First-principles data

According to DD-RSH-CAM, H at an interstitial site in BaMgO2 (Cmcm) has a (+/-) defect level above the top of the valence band of 4.72 eV and a (+/-) defect level below the bottom of the conduction band of 1.52 eV. According to DFT (r2SCAN), TiCoIrGa (F-43m) has a magnitude of the Co spin magnetic moment with spin-orbit coupling of 1.47 μ_B. According to r²SCAN with HSE06 band edges, N on the O site in Bi2MgO4 (C2/m) (4i site at (0.17, 0, 0.81)) has an emission FWHM at 300 K for electron capture in charge state 0 of 0.56 eV. At the PBEsol+DMFT level, the (10-10) face of CoPd (P-3m1) (4.6 Å thick film) shows a maximum dynamically screened moment of a d shell in the paramagnetic state of 1.621 μ_B, a largest instantaneous d-shell magnetic moment of 1.899 μ_B and a quasiparticle mass renormalization of 4.078. At the r²SCANh level, brownmillerite-type Sr2In2O5 shows a clamped-ion dielectric permittivity ε(∞) of 3.65, a frequency of the lowest Γ-point optical mode of 79 1/cm and a highest phonon frequency at Γ with the non-analytical term correction of 703 1/cm. According to DFT (r2SCAN), KMnMoO4F (Pna21) has a calculated band gap of 2.0 eV. According to DFT (r2SCAN), L10 MnGa (P4/mmm) has a bulk elastic modulus of 100 GPa. According to r²SCAN+rVV10, Ruddlesden–Popper Cs3Cd2Cl7 has an electric field gradient Vzz at Cd of -2.33 ×10²¹ V/m² and an asymmetry parameter of the electric field gradient at Cd of 0.00. According to HSE06+SOC, holes in the valence band of YAg3Se3 (R-3) has an absolute Seebeck coefficient S(T = 300 K) at doping level N = 1e+18 cm⁻³ of 478 uV/K, an absolute Seebeck coefficient S(T = 300 K) at doping level N = 1e+19 cm⁻³ of 298 uV/K, an absolute Seebeck coefficient S(T = 300 K) at doping level N = 1e+20 cm⁻³ of 173 uV/K and an absolute Seebeck coefficient S(T = 300 K) at doping level N = 1e+21 cm⁻³ of 48 uV/K. At the hybrid DFT (HSE06) level, sodium yttrium fluoride (P4/mmm) shows a calculated band gap of 9.2 eV. According to DFT-LDA, GdNi (Cmcm) has a formation energy per atom of -0.4 eV/atom. In experiments on it, the formation enthalpy is -60.6 kJ/mol (powder, direct synthesis calorimetry). According to r²SCAN+rVV10, Li2SrF4 (I-4) has a G of 24 GPa and a Young's modulus of 63 GPa. At the DFT (r2SCAN) level, the (102) face of chalcopyrite BeGeN2 shows a surface energy γ of 2.4 J/m^2. According to DFT (r2SCAN), NaEuAs2O7 (C2) has a hull distance of 27 meV per atom, a cohesive energy per atom of 4.60 eV/atom and a volumetric mass density of 4.43 g/cm³. At the HSE06+SOC level, electrons in LaTiAsO2 (Cmcm) shows an absolute Seebeck coefficient S(T = 600 K) at doping level N = 1e+18 cm⁻³ of -30 uV/K, an absolute Seebeck coefficient S(T = 600 K) at doping level N = 1e+19 cm⁻³ of -100 uV/K, an absolute Seebeck coefficient S(T = 600 K) at doping level N = 1e+20 cm⁻³ of -126 uV/K and an absolute Seebeck coefficient S(T = 600 K) at doping level N = 1e+21 cm⁻³ of -38 uV/K. At the DFT (r2SCAN) level, InGaAl2N4 (R-3m) shows a calculated band gap of 2.7 eV. At the DFT (r2SCAN) level, Ti8RhPd3 (P4/mmm) shows an avg. Bader charge (Rh) of -1.62 e and an avg. Bader charge (Pd) of -1.48 e. According to DFT (r2SCAN), Na3In3OsO8 (R-3m) has a m*_DOS (electrons) of 8.1 m_e, an electron effective density of states (Nc) at 300 K of 5.8e+20 cm^-3, an energy separation to the next conduction band of the same spin of 0.00 eV, an energy of the opposite-spin conduction band minimum above the CBM of 0.36 eV, a hole mass of 4.2 m_e and an effective hole mass for density of states calculations of 7.3 m_e. At the hybrid DFT (HSE06) level, Ba2SrCaS4 (Cmmm) shows a calculated band gap of 3.2 eV. At the r²SCAN with HSE06 band edges level, Li on the Mg site in rutile magnesium fluoride (remark: further charges may be stable) shows an emission FWHM at 300 K for electron capture in charge state 0 of 0.88 eV. At the r²SCAN+U shifted to the HSE06 gap level, iron(II) aluminate (I41/amd) shows a direct absorption onset at α = 1 μm⁻¹ of 3.98 eV, a calculated absorption onset energy minus bandgap of 0.57 eV, a direct absorption onset at α = 10 μm⁻¹ of 5.88 eV, an optical absorption coefficient for vertical transitions at a wavelength of 589 nm of 0.00 per μm and a theoretical maximum power conversion efficiency of a 0.5 μm thick solar cell from direct absorption of 0.1 %. At the DFT (r2SCAN) level, Cu3ScO3 (P2/c) (no spin) shows a formation energy per atom of -1.6 eV/atom. According to LDA+U, Cd2Mg4S5Se (R3m) has a calculated band gap of 1.8 eV. At the DFT (r2SCAN) level, BiNbSe2 (R-3m) shows a DOS(EF) of 0.54 per eV per atom.